Simulation summary

We ran PBEsol on ordered Sc0.25Al0.75N [No. 8] (remark: doubtful: the cell and its end members may not have kept one structure) and found that its AlN–ScN mixing energy (P63mc endmembers as reference) is 118.7 meV per atom.

When V3Ge [No. 223] (same cell size and shape as V3Sn) is calculated with LAK, the calculated band-gap energy is 0.00 eV. In experiments on unstrained V3Ge (Pm-3n), the band gap is 0 eV (a metal, no gap).

We ran r2SCAN on LiBa3 [No. 221] and found that its net spin moment is 0.09 μ_B/atom.

When LiOsIF5 [No. 85] is calculated with r2SCAN, the density is 4.93 g/cm3, the signed distance to the hull of all other phases (positive above) is 43 meV per atom and the cohesive energy (E_coh) is 3.93 eV per atom.

When the (100) surface of Ir3Ni2 [C2/m] (7.5 Å film) is calculated with LDA, the workfunction is 5.47 eV.

We ran r2SCAN on ZnO2 [Pa-3] and found that its net spin moment is 0.00 μ_B/atom.

We ran GW (G0W0@PBEsol) on Cs2Se (caesium selenide) [No. 194] (at a pressure of 2 GPa) and found that its calculated direct gap Eg,dir is 3.601 eV.

When AcCdTl [No. 189] is calculated with PBE, the density is 9.61 g/cm3, the cohesive energy (E_coh) is 2.49 eV per atom and the density of states at the Fermi level is 0.29 per eV per atom.

We ran r²SCAN+rVV10 on AgBiSe2 (silver bismuth selenide) [No. 11] and found that its density is 7.40 g/cm3, its signed distance to the hull of all other phases (positive above) is 51 meV per atom and its cohesive energy (E_coh) is 3.06 eV per atom. Measurements on AgBiSe2 (P-3m1) find a density of 7.95 g/cm³ (300 K, X-ray density).

We ran PET-OMAD-S (machine-learned potential) on Nb6SnSb [No. 200] and found that its Debye characteristic temperature from elastic data is 346.0 K.

We ran WC on TiWRhCu [P4mm] and found that its calculated band-gap energy is 0.00 eV.

We ran r²SCAN+D4 on C4H8S2Br2 [No. 5] and found that its calculated minimum vertical gap between the valence and conduction bands is 4.32 eV.

When MoHg2P2S2 [No. 156] is calculated with r²SCAN+rVV10, the net spin moment is 0.00 μ_B/atom.

When Fe5B2 [No. 15] is calculated with PBE, the net spin moment is 1.39 μ_B/atom.

When LiCoO2 (lithium cobaltate) [No. 2] is calculated with r2SCAN, the volume per atom is 8.0 A^3/atom. In the lab, LiCoO2 (R-3m) shows a volume of 8.06 Å³/atom (diffraction).

We ran r2SCAN on Lu [P63/mmc] (remark: without LO-TO splitting) and found that its top zone-centre optical mode is 128 1/cm.